Simulation summary

At the r2SCAN+rVV10 level, orthorhombic Ag2SiSe3 (Cmc2_1) shows an effective mass of holes in the a direction of 0.39 m0, an effective hole mass along the crystallographic c axis of 1.5 m0 and a hole eff. mass (b direction) of 2.7 m0.
At the DFT-r2SCAN level, BaPtIn3 (I4mm) shows a width of the hyperbolic region of 0.00 eV and an average interband dielectric loss factor ε″ over the 800–2500 nm band of 31.
According to DFT-r2SCAN, cubic Ti6IrZn (Pm-3) has a DOS at the Fermi level of 0.75 per eV per atom.
At the r2SCAN+rVV10 level, the Mn2NiSe4 homobilayer shows a shear stiffness of 17.5 GPa/nm and a gap between the layers' outermost nuclei of 2.69 Å.
At the DFT-r2SCAN level, orthorhombic Sr3Au3Zn8 (Immm) shows a closest Au–Zn contact distance of 2.61 Å, a distance between nearest zinc atoms of 2.64 Å and a closest Sr–Zn contact distance of 3.16 Å.
At the r2SCAN with HSE06 band edges level, N on O's site in monoclinic AlNbO4 (C2/m) (site 4i at 0.27 0 0.17) shows a ZPL energy for electron capture by the 0 charge state of 3.07 eV, a structural relaxation energy after a defect of charge 0 captures an electron of 1.27 eV, a mean phonon energy of the q → q − 1 electron-capture transition with q = 0 of 69 meV, a lower bound on the electron–phonon coupling strength (Huang–Rhys S) for electron capture at defect charge 0 of 18.5 and a luminescence band maximum for radiative capture of an electron by the defect with charge 0 of 1.79 eV.
According to r2SCAN+U, orthorhombic Bi2NiO6 (Pnnm) has a bismuth electric field gradient (Vzz) of 15.1 ×10²¹ V/m², a quadrupole asymmetry parameter for bismuth of 0.29, a modulus of the bismuth nuclear quadrupole coupling e²Qq/h of 154 MHz, a highest NQR transition frequency for Bi of 25.4 MHz, a nickel electric field gradient (Vzz) of -2.04 ×10²¹ V/m² and a quadrupole asymmetry parameter for nickel of 0.51.
At the DFT-r2SCAN level, trigonal Ba3Mn2WO9 (P-3m1) shows an electronic density of states N(EF) with SO coupling of 0.03 per eV per atom.
According to r2SCAN+rVV10, the I4/mcm CuAl2(110)/I4/mmm CaO2(001) interface (remark: this method failed a lab check: work of separation) has an ideal work of separation of 7.71 J m-2.
At the DFT-PBEsol level, triclinic Mg4Al3GaAs4O4 (P1) (remark: doubtful) shows a static k value of 13.5.
At the DFT-r2SCAN level, tetragonal ScRhZn2 (I4/mmm) shows a real relative permittivity (n² − k²) at 633 nm of 14 and an imaginary permittivity ε″ at 633 nm of 16.
According to r2SCAN+rVV10, amorphous Al55Ge40Si5 oxide (remark: a learned potential made the glass) has a mean Born effective charge of aluminum of 2.87 e, a mean Born effective charge of germanium of 3.37 e, a mean Born effective charge of oxygen of -1.80 e and a mean Born effective charge of silicon of 3.25 e.
According to r2SCAN+rVV10, Hg2O(NO3) (P21/c) has a K0 of 45 GPa.
At the r2SCAN shifted to the HSE06 gap level, δ-Gd6UO12 shows a direct absorption onset at α = 1 μm⁻¹ of 4.36 eV, a calculated excess of the optical onset over the energy gap of 0.76 eV, a direct absorption onset at α = 10 μm⁻¹ of 5.01 eV, an absorption coefficient at 589 nm from direct transitions of 0.00 per μm and an ideal solar cell efficiency η (thickness L = 0.5 μm, direct absorption) of 0.2 %.
At the DFT-PBEsol level, B33 NiTi (Cmcm) shows a lowest zone-center optical phonon frequency (negative if imaginary) of 155.1 cm⁻¹.
According to PET-MAD-S 1.6 (machine-learned potential), monoclinic Sn2PbSi (C2) has a K0 of 45 GPa.
At the AM05 level, Ag3AlGa2O6 (C2/m) (remark: doubtful: it includes the strain energy of another functional's geometry) shows an alloy formation enthalpy from the R-3m parent compounds AgAlO2 and AgGaO2 of 4.114 meV/atom.
According to r2SCAN with HSE06 band edges, N incorporated on the P sublattice (N_P) in monoclinic MnP4 (Cc) (position 4a, x/a = 0.29, y/b = 0.06, z/c = 0.52) has a ZPL (h⁺ capture at q = -1) of 1.22 eV, a Franck-Condon shift dFC for capture of a hole by a center of charge -1 of 0.37 eV, a mean phonon energy Eph for capture of a hole by the -1 charge state of 37 meV, a lower bound on the Huang–Rhys factor S for hole capture in charge state -1 of 10.0, a classical energy barrier for hole capture by multiphonon emission at charge -1 of 0.49 eV and a peak emission energy Eem for hole capture at charge -1 (if radiative) of 0.85 eV.
At the DFT-r2SCAN level, CaLaSn2 (Amm2) shows a square root of the mean-square Fermi velocity of 0.32 ×10⁶ m/s, an ω_log of 12 meV, a root-mean-square phonon energy ħω_2 weighted by electron–phonon coupling of 13 meV, an Eliashberg function moment 2∫ω α²F(ω) dω of 82 meV², a median phonon energy weighted by α²F(ω)/ω of 12 meV and a maximum phonon energy of 22 meV.
At the PBEsol+D3 level, BaCu2SiSe4 (I222) (+1.6% uniaxial strain along [100]) shows a calculated energy gap of 0.97 eV. When unstrained BaCu2SiSe4 (P3221) is measured, the band gap is 2.62 eV (powder).
At the DFT-r2SCAN level, La3Pt2Si3 (Cmcm) shows an elastic stiffness C44 of 46.0 GPa, an elastic stiffness C55 of 48.8 GPa and an elastic stiffness C66 of 38.5 GPa.
At the DFT-HSE06 level, monoclinic C13H12BrN3O4 (Cc) shows a calculated smallest valence-to-conduction band separation at the same k-point of 3.67 eV and a calculated band gap in the presence of spin-orbit coupling of 3.65 eV.
At the DFT-r2SCAN level, BaCaGe (P4/nmm) shows a K0 of 32 GPa.
At the r2SCAN with HSE06 band edges level, Na incorporated on the Ti sublattice (Na_Ti) in rutile (TiO2) (remark: further charges may be stable) shows a ZPL energy for electron capture by the +1 charge state of 2.74 eV.
According to WC, cubic CaZn7O12 (Im-3) has a V/N of 10.2 Å^3/atom.
According to r2SCAN+U, trigonal CoFeSbO6 (P-31c) has an effective mass of electrons of 1.20 m0.
According to r2SCAN+rVV10 with HSE06 band edges, a native S interstitial (S_i) in monoclinic Sr6SeS5 (C2/m) has a ZPL (h⁺ capture at q = -2) of 2.76 eV, a Franck-Condon shift dFC for capture of a hole by a center of charge -2 of 1.05 eV, a mean phonon energy Eph for capture of a hole by the -2 charge state of 16 meV, a lower bound on the Huang–Rhys factor S for hole capture in charge state -2 of 64.8, a classical energy barrier for hole capture by multiphonon emission at charge -2 of 0.70 eV and a peak emission energy Eem for hole capture at charge -2 (if radiative) of 1.71 eV.
At the DFT-HSE06 level, triclinic C12H9Cl3N2Sn (P-1) shows a calculated smallest valence-to-conduction band separation at the same k-point of 2.54 eV, a calculated band gap in the presence of spin-orbit coupling of 2.48 eV and a calculated minimum direct band gap with spin-orbit coupling of 2.54 eV.
At the r2SCAN+rVV10 level, Rh(111) on top of C-terminated tungsten carbide-type WC(0001) (remark: this method failed its lab check) shows an ideal work of separation of 5.83 J m-2, a work of adhesion Wad (at most 2γ_metal) of 5.34 J m-2 and a contact angle of 0 °.
At the r2SCAN+rVV10 level, tetragonal Hf2Co2Ag (P4/mbm) (remark: doubtful: the k-mesh, or the interpolation on it, may be too coarse) shows a DOS within ~0.2 eV of EF of 0.674 states/eV per atom.
At the DFT-r2SCAN level, a neutral vanadium antisite on the Ti site (site 1 of 2) in orthorhombic Ti3VN4 (Cmmm) (32-atom supercell) shows a mean radial shift ⟨Δr⟩ of the defect's first neighbours (negative if inward) of 0.006 Å and a max. displacement of host atoms of 0.134 Å.
According to DFT-r2SCAN, the (0001) face of hexagonal MnPtAl (P6_3/mmc) (outermost layer PtAl, subsurface Mn) has a workfunction of 4.70 eV.